- BaBrSTl (space group R3m): r2SCAN+rVV10 enthalpy of formation -1.7 eV atom⁻¹
- MgGeAs2(001)/InP(100) heterojunction: r2SCAN+rVV10 with HSE06 band edges valence-band offset (MgGeAs2 minus InP) 0.238 eV, conduction-band offset (MgGeAs2 minus InP) 0.369 eV
- MnO8P2W (space group P21/m): r2SCAN+U magnetization M 0.0 μB per atom
- Ga4N3Sb (space group P63mc): PET-OMat-S (machine-learned potential) shear modulus (VRH average) 24.78 GPa, polycrystalline Young's modulus (Hill) 68.30 GPa, single-crystal elastic constant C11 102.3 GPa, single-crystal elastic constant C12 87.71 GPa, single-crystal elastic constant C13 67.16 GPa, single-crystal elastic constant C33 215.4 GPa
- Y2IrPtAl4 (space group Amm2): r2SCAN σ_abs/V for a small spherical nanoparticle in water at λ = 400–700 nm 18 μm²/μm³, σ_abs/V for a small spherical nanoparticle in water at λ = 700–1350 nm 5.9 μm²/μm³
- Zr4Pd2O (space group Fd-3m): r2SCAN enthalpy of formation -1.2 eV atom⁻¹
- HfN3NbTi (space group P312): PBEsol mean density of states in a window of roughly ±0.4 eV centred on EF 0.511 states/eV per atom, shear modulus (VRH average) 167.8 GPa, polycrystalline Young's modulus (Hill) 420.9 GPa, single-crystal elastic constant C11 474.8 GPa, single-crystal elastic constant C12 148.7 GPa, single-crystal elastic constant C13 179.5 GPa
- O12Tm6U (space group R-3), at a temperature of 600 K: r2SCAN lattice thermal conductivity 2.7 W m-1 K-1, lattice thermal conductivity κ_pure of isotopically pure material 2.7 W m-1 K-1, lattice thermal conductivity at a grain size of 100 nm 2.1 W m-1 K-1, lattice thermal diffusivity 0.91 mm²/s, CV 2.91 MJ/(m³ K), specific-heat-weighted anharmonic phonon linewidth in percent of frequency 4.5
- Ge4Lu6O17 (space group P2/c), F-on-O substitution (F_O), Wyckoff position 4g (0.49, 0.42, 0.61): r2SCAN with HSE06 band edges (+/-) thermodynamic transition level above the valence band edge 4.29 eV, (+/-) thermodynamic transition level below the conduction band edge 1.09 eV
- Cu4Dy4K2S9 (space group C2/m): r2SCAN+rVV10 average volume per atom 21 Å3/atom [measured: volume 21.20 Å³/atom (diffraction)]
- Ba2O4Si (space group P21/m): r2SCAN electron effective mass mn* (density of states) 0.48 m0, effective density of states for electrons at T = 300 K 8.4e+18 cm⁻³, splitting between the lowest and second-lowest conduction bands 0.36 eV, hole effective mass 9.8 m0, density-of-states mass md* for holes 16 m0, effective density of states in the valence band at 300 K 1.7e+21 cm⁻³
- SSe5 (space group C2): r2SCAN+D4 enthalpy of formation 0.0 eV atom⁻¹
- InRbSe3Yb (space group Cmcm): r2SCAN+rVV10 enthalpy of formation -1.5 eV atom⁻¹
- B3Ba3BiO9 (space group R-3): HSE06 calculated electronic band gap 4.6 eV
- B3Li3O9Pr2 (space group P21/c): r2SCAN G 43.7 GPa, Young modulus 115 GPa, transverse contraction ratio 0.32, volumetric mass density 4.46 g cm⁻³, B 104 GPa, Ranganathan–Ostoja-Starzewski anisotropy index 0.38
- AlGa3Hf3 (space group Cmcm): r2SCAN calculated band-gap energy (incl. SOC) 0.00 eV
- MgNb2S4 (space group Pnnm): r2SCAN distance to the convex hull 0.0 meV atom⁻¹, cohesion energy 5.22 eV atom⁻¹, volumetric mass density 4.44 g cm⁻³
- pyrochlore Lu2O7V2: r2SCAN+U absolute value of the nuclear quadrupole coupling constant of vanadium 8.30 MHz, V NQR frequency ν_NQR (highest line) 1.78 MHz
- HgSe4SiTl2 (space group I-42m): r2SCAN + SOC (remark: The undoped crystal's own electrons and holes change the coefficient by 10 μV/K or more up to 10¹⁸ per cm³ at 900 K, and the second set's often at heavier doping and lower temperature too. Those values hang on the gap, and on giving electrons and holes the same relaxation time. r2SCAN usually makes a gap too narrow. HSE06 gives these bands a gap of 1.10 eV) intrinsic carrier concentration at 600 K 9e+15 cm⁻³, intrinsic carrier concentration at 900 K 3.3e+17 cm⁻³
- Ce3PdPt2Sn3 (space group P-62m): r2SCAN ρ × λ (worst axis) 55.4 ×10⁻¹⁶ Ω m², current spin polarisation P -5 %
- Ba3BiN (space group P63/mmc): HSE06 calculated minimum direct band gap 1.40 eV
- AuTa2Zn (space group P4mm): r2SCAN calculated electronic band gap 0.0 eV
- Y2Mo4O15 (space group P21/c), Nb on Mo's site, site 4e at 0.12 0.1 0.16: r2SCAN with HSE06 band edges (remark: further charges may be stable) (2+/+) thermodynamic transition level above the valence band edge 0.75 eV, (2+/+) thermodynamic transition level below the conduction band edge 4.05 eV
- La3YRh8 (space group R3m): r2SCAN average QTAIM charge of La 1.35 e, average QTAIM charge of Y 1.67 e, average QTAIM charge of Rh -0.72 e
- O7Sn2Yb2 (space group Fd-3m), at a temperature of 600 K: r2SCAN frequency below which phonons contribute 50% of κL 48 cm-1, frequency below which phonons contribute 90% of κL 241 cm-1
- O6ScTaV (space group P42nm): r2SCAN+U Curie transition temperature 5.1 K, mean-field estimate of the ordering temperature 7.2 K, paramagnetic Curie temperature θp 7.2 K, spin-wave bandwidth 7.6 meV, spin-wave stiffness 12 meV Å², exchange stiffness parameter 0.05 pJ/m
- BiCdSe2I (space group C2/m): r2SCAN + SOC (remark: The undoped crystal's own electrons and holes change the coefficient by 10 μV/K or more up to 10¹⁸ per cm³ at 900 K, and the second set's often at heavier doping and lower temperature too. Those values hang on the gap, and on giving electrons and holes the same relaxation time. r2SCAN usually makes a gap too narrow. HSE06 gives these bands a gap of 1.58 eV) Seebeck coefficient S of the undoped material at 600 K -393 μV K⁻¹, Seebeck coefficient S of the undoped material at 900 K -238 μV K⁻¹
- monoclinic CrO4Sr: PBEsol calculated minimum direct band gap 2.83 eV
- Bi6HfO16P2 (space group C2), Hf interstitial (Hf_i): r2SCAN with HSE06 band edges (remark: further charges may be stable) zero-phonon line for hole capture in charge state +3 2.08 eV, Franck–Condon relaxation energy on hole trapping by the +3 charge state 1.26 eV, average phonon energy ⟨ħω⟩ for hole trapping at a defect of charge +3 32 meV, Huang–Rhys factor S (lower bound, hole capture, q = +3) 38.8, classical barrier for nonradiative hole capture in charge state +3 0.13 eV, PL band maximum ħω_max for radiative capture of a VBM hole in charge state +3 0.82 eV
- BaSn(AsO4)2 (space group P-3): HSE06 high-frequency dielectric constant 3.03, n 1.74, optical anisotropy Δn 0.004, normal-incidence reflectance below the band gap 0.073, high-frequency polarizability α∞ 17.0 Å³ per formula unit
- MgCd2O3 (space group P-3m1): r2SCAN volumetric mass density 6.96 g cm⁻³, energy relative to the most stable decomposition products 55 meV atom⁻¹, cohesion energy 3.84 eV atom⁻¹
- FePt6Zn (space group P4/mmm): r2SCAN average volume per atom 15 Å3/atom